Computed values

At the r²SCAN+rVV10 level, triclinic cadmium antimonide (Cd3Sb2) (P-1) shows a density ρ of 6.46 g cm⁻³, a decomposition energy (negative if stable) of 15 meV atom⁻¹ and a cohesive energy per atom of 1.97 eV per atom. In the lab, Cd3Sb2 (monoclinic) shows a density of 7.07 g/cm³.
According to AM05, rutile SnO2 (P42/mnm) (+1% uniaxial strain along [001]) (remark: without LO-TO splitting) has a maximum zone-center phonon frequency (no LO-TO splitting) of 715 1/cm. In experiments on unstrained SnO2 (P42/mnm), the highest zone-centre phonon is 781 cm⁻¹ (Raman).
At the DFT (PBE) level, LiYGe (P-62m) shows a bulk modulus B of 60 GPa.
According to DFT (PBEsol), matlockite-type BaFCl (P4/nmm) has an elastic tensor component C13 of 38.39 GPa, an elastic tensor component C33 of 67.47 GPa, an elastic tensor component C44 of 20.12 GPa, a Poisson's ratio from the Hill-averaged bulk and shear moduli of 0.314, a polycrystalline P-wave velocity of 4.007 km/s and a polycrystalline transverse sound velocity of 2.088 km/s. Experimentally, it has a C13 of 31.9 GPa (sound velocities), a C33 of 65.6 GPa (sound velocities) and a C44 of 20.4 GPa (sound velocities).
At the DFT (PBE) level, rhombohedral cobalt platinum silicide (Co3PtSi4) (R3) (uniaxial [0001] strain of +2%) shows a calculated energy gap of 0.0 eV.
According to r2SCAN meta-GGA, orthorhombic GaTeCl (Pnnm) has an optical dielectric constant calculated with r2SCAN of 5.59.
At the PET-OMat-S (machine-learned potential) level, RuCo2NiSi8 (Pmmm) shows a Hill-averaged shear modulus GH of 46.02 GPa and an E_Hill of 125.6 GPa.
According to r2SCAN meta-GGA, orthorhombic RuMoP has a formation energy per atom of -0.6 eV per atom.